Calculated properties

Compound	Space group	System	Method	Remark	Result	experiment
La3SnTe2	No. 71	-	r2SCAN+rVV10	-	La 5d orbital occupancy per atom 2.1; barycentre of the filled part of the La 5d band referenced to the Fermi energy -2.65 eV; La 4f orbital occupancy per atom 0.2; barycentre of the filled part of the La 4f band referenced to the Fermi energy -1.93 eV; Sn 5s orbital occupancy per atom 1.4; barycentre of the filled part of the Sn 5s band referenced to the Fermi energy -6.92 eV	-
α-Al2O3	R-3c	Mg on Al's site next to a vacancy of O	PBE0	-	donor level (+1/0) above E_v 4.30 eV; acceptor level (0/-1) above E_v 5.03 eV	-
Cu2(OH)3Cl	Pnma	-	r2SCAN shifted to the HSE06 gap	-	index of refraction along a at a wavelength of 589 nm 1.85; real part of the refractive index for E ∥ b at 589 nm 1.92; refractive index n in the crystallographic c direction at λ = 589 nm 1.82	refractive index = 1.86 (atacamite, at 589 nm), refractive index = 1.86 (atacamite, at 589 nm, single listed value)
Cr2AlB	P63/mmc	-	DFT-PBEsol	-	DOS near E_F (about ±0.2 eV) 0.881 states/eV per atom	-
LaScMoO6	No. 149	-	DFT (r2SCAN)	-	E_hull 66 meV/atom; E_coh 6.50 eV per atom; density 5.02 g/cm3	-
RbV3O8	No. 11	-	DFT (r2SCAN)	-	average electron effective mass 3.30 mₑ	-
CsTmMnCl6	P312	-	r2SCAN+U+rVV10	-	electron effective mass m_n* (density of states) 7.9 mₑ; N_C (300 K) 5.6e+20 cm⁻³; energy separation to the next conduction band of the same spin 0.00 eV; opposite-spin CB edge relative to the overall CB minimum 0.13 eV; hole effective mass 12 mₑ; m*_DOS,h 10 mₑ	-
CdBeS2 (1 1 0) surface	No. 33	-	DFT (r2SCAN)	-	E_surf 0.48 J m⁻²	-
NpSn3	No. 221	+1.5% biaxial strain in the (001) plane	PET-OMat-S (machine-learned potential)	-	average volume per atom 25.5 Å³/atom	unstrained NpSn3 (Pm-3m): volume = 24.77 Å³/atom (diffraction)
Cu2CdSnSe2S2	No. 42	vacancy on the copper sublattice	hybrid DFT (HSE06)	-	acceptor level (0/-1) above E_v 0.05 eV; acceptor level (0/-1) below E_c 0.81 eV	-
Cu2ZnGeTe4	I-4	electrons	HSE06 + spin-orbit coupling	-	(PF/τ)_max (300 K) 4.2 ×10¹⁰ W/(m K² s); (PF/τ)_max (600 K) 14 ×10¹⁰ W/(m K² s); (PF/τ)_max (900 K) 25 ×10¹⁰ W/(m K² s)	-
CsCaUI6	No. 163	-	r2SCAN+U	-	calculated smallest direct band-gap energy E_g,dir 2.48 eV; calculated E_g (with SOC) 2.19 eV	-
Pt7Cu deposited on Ge(100)	-	-	DFT (r2SCAN)	-	interface energy -1.02 J m⁻²	-
KTlZrTe3	No. 11	-	r2SCAN+rVV10	-	E_hull 0.0 meV/atom; E_coh 3.77 eV per atom; density 5.88 g/cm3; formation enthalpy with spin-orbit coupling -0.946 eV per atom	-
BaCa3Sr4Cd8	No. 160	-	PET-OMat-S (machine-learned potential)	-	average volume per atom 36.3 Å³/atom	-
L21 Ni2CuSb	-	-	hybrid DFT (HSE06)	-	DOS near E_F (about ±0.2 eV) 0.333 states/eV per atom; average band velocity magnitude at E_F 9.493 10⁵ m/s	-
ZrSiTe/1L InSe contact	-	-	r2SCAN+rVV10	-	rigid work of separation 0.236 J m⁻²; vertical distance between the monolayer and the surface 3.56 angstrom; contact work function 4.92 eV; vacuum level with the sheet relative to that without it 0.00599 eV	-
ordered W0.5Mo0.5S2	No. 35	molybdenum-on-tungsten antisite defect, in the growth that favours it most	r2SCAN+rVV10 with HSE06 band edges	-	defect formation energy ΔH_D,q (q = 0, E_F = E_V) -0.03 eV	-
Na2SO3	P-3	-	LAK	-	calculated band gap 5.48 eV	-
LiCl·H2O	Cmcm	-	DFT (r2SCAN)	-	average QTAIM charge of Li 0.91 e; average QTAIM charge of O -1.30 e; average QTAIM charge of H 0.61 e; average QTAIM charge of Cl -0.84 e	-
zinc-blende InP	F-43m	Si on In's site next to a vacancy of In	DFT (r2SCAN)	Si_In–v_In can rearrange into a lower defect	lowest energy found at a separation of 5.91 Å relative to the nearest-neighbor pair (charge state -2) 0.29 eV	-
PbAg2S2	No. 164	-	WC	-	ΔH_f -0.27 eV per atom	-
EuPtSn2Si	No. 107	-	DFT (r2SCAN)	-	transverse elastic wave velocity in the polycrystal 1.966 km s⁻¹; elastic-constant Debye temperature T_D 230.8 K	-
Mn4(C2O4)(PO4)2·2H2O	P21/c	-	r2SCAN+U+rVV10	-	hole effective mass along the b axis 1.0 mₑ	-